| Formula | Space group | System | experimental value | Functional | Remark | Result |
|---|---|---|---|---|---|---|
| B substituting for Si at the Er<sub>3</sub>Si<sub>5</sub>(0001)/Si(111) interface | - | 2D concentration of 1.3×10¹⁴ atoms per cm² | - | HSE06 | another sort of site lies lower; an idealized interface; the same calculation in r2SCAN failed its lab check | total energy with the impurity replacing Si in the interior of Si minus that with it at the main interface site 0.64 eV; relative energy (Si site in the 3rd Si atomic layer vs. main interface site) 0.00 eV; ΔE (substituting for Si in Er<sub>3</sub>Si<sub>5</sub> atomic layer 2, relative to the main interface site) 0.19 eV; energy of the interstitial configuration at the interface, measured from the primary interface site -0.09 eV; ΔE (substituting for Si in bulk Er<sub>3</sub>Si<sub>5</sub>, relative to the main interface site) 0.02 eV |
| NiCu<sub>2</sub>SiS<sub>4</sub> | Fmm2, orthorhombic | double counting: fixed, bands: r2scan, kelvin: 600 | - | r²SCAN+DMFT at 600 K with a fixed double counting | - | DMFT magnetic-ion character of the band-edge states (lesser of the two edge values, 0 if there is no gap or a broad band defines it) 0.00 % |
| Al<sub>2</sub>Fe<sub>3</sub>Si<sub>3</sub> | P-1, triclinic | - | volume = 12.54 Å³/atom (293 K, diffraction) | r2SCAN | - | volume 12.0 Å³ per atom |
| ordered RhIn<sub>0.2</sub>Ga<sub>0.8</sub> | P4/mmm, tetragonal | - | - | r2SCAN | - | single-crystal elastic constant C11 325 GPa; single-crystal elastic constant C12 120 GPa; single-crystal elastic constant C13 152 GPa; single-crystal elastic constant C33 283 GPa; single-crystal elastic constant C44 80.4 GPa; single-crystal elastic constant C66 79.5 GPa |
| Hf3AlC2 | P-3m1 | - | - | r2SCAN | - | B<sub>0</sub> 172 GPa |
| CuRb<sub>2</sub>Cl<sub>3</sub>F | Amm2, orthorhombic | - | - | r²SCAN+U+rVV10 | - | mean atoms-in-molecules (AIM) charge on Rb 0.87 e; mean atoms-in-molecules (AIM) charge on Cu 1.02 e; mean atoms-in-molecules (AIM) charge on Cl -0.66 e; mean atoms-in-molecules (AIM) charge on F -0.79 e |
| Li4Fe5Sb3O16 | Cm | - | - | r²SCAN+U | - | onset of opposite-spin states below the top of the valence band 0.12 eV; opposite-spin conduction band edge above the CBM 0.30 eV |
| ordered Ba<sub>0.5</sub>Sr<sub>0.5</sub>Ni<sub>2</sub>Ge(10-10) surface | P-6m2, hexagonal | top layer a half-occupied layer of BaNi<sub>2</sub>, then 2 Ge | - | r2SCAN | - | workfunction 2.90 eV |
| Ac<sub>2</sub>CdO<sub>4</sub> | I4/mmm, tetragonal | - | - | SevenNet-0 (machine-learned potential) | - | volume 17.1 Å³ per atom |
| Sn<sub>2</sub>Sb<sub>2</sub>Te<sub>5</sub> | P-3m1, trigonal | - | - | r²SCAN+rVV10 | - | B<sub>0</sub> 31 GPa |
| Ba3TiO5 | I4/mcm | - | - | r²SCAN0 | - | computed smallest direct gap 5.19 eV; volumetric mass density 5.71 g/cm^3; formation energy ΔE<sub>cp</sub> relative to the most competing phases -6 meV atom⁻¹ |
| OsY<sub>6</sub>I<sub>10</sub> | P-1, triclinic | - | - | r²SCAN+rVV10 | - | volume 36.9 Å³ per atom |
| AmMgSi<sub>2</sub>O<sub>6</sub> | C2/c, monoclinic | - | - | HSE06 | - | computed smallest direct gap 1.99 eV |
| Zr<sub>2</sub>UY<sub>3</sub>N<sub>6</sub> | C2/m, monoclinic | - | - | HSE06 | - | size of the largest magnetic moment inside any uranium atomic sphere 0.98 μB |
| ZrSiSe(001) grown on ZnGa<sub>2</sub>O<sub>4</sub>(100) | - | - | - | r²SCAN+rVV10 | - | shortest interatomic distance across the interface 2.17 Å; interface dipole -0.03 eV |
| Cr<sub>2</sub>MoGe | Ama2, orthorhombic | - | - | r2SCAN | - | NN Cr–Cr separation 2.37 Å; nearest-neighbour bond length d(Mo–Cr) 2.38 Å; nearest-neighbour bond length d(Cr–Ge) 2.63 Å |
| Sc3AsTe3 | P21/m | (100) surface | - | r2SCAN | - | workfunction 5.22 eV |
| CrO<sub>5</sub>P | Pnma, orthorhombic | - | - | r2SCAN | - | formation energy per atom -2.10 eV/atom |
| rock-salt RbBr | Fm-3m | (100) surface | - | r2SCAN | - | E<sub>surf</sub> 0.12 J/m² |
| TiPuCa<sub>2</sub>N<sub>4</sub> | P2/m, monoclinic | - | - | r2SCAN | - | nearest-neighbour bond length d(Ti–N) 2.13 Å; nearest-neighbour bond length d(Pu–N) 2.28 Å; nearest-neighbour bond length d(Ca–N) 2.44 Å |
| InGaAs<sub>2</sub>(001) contacted by Lu | - | - | - | r2SCAN | - | interfacial energy -3.78 J/m² |
| Ni<sub>4</sub>Nb | Imma, orthorhombic | - | - | r2SCAN | - | C<sub>abs</sub>/V of a small sphere in water (400–700 nm) 8.4 μm²/μm³; C<sub>abs</sub>/V of a small sphere in water (700–1350 nm) 2.5 μm²/μm³ |
| Zn<sub>x</sub>Cu<sub>1−x</sub>WO<sub>4</sub> (x = 0.125) | P2/c, monoclinic | random mixed crystal | - | r2SCAN | The cell didn't keep the structure that is given, since it was strained by 7%, so its values are those of a distorted form | average magnitude of the local Cu spin moment (atomic spheres) 0.68 μB |
| Co<sub>3</sub>Si | Pmmn, orthorhombic | - | - | r2SCAN | - | local magnetic moment on Si -0.07 μB |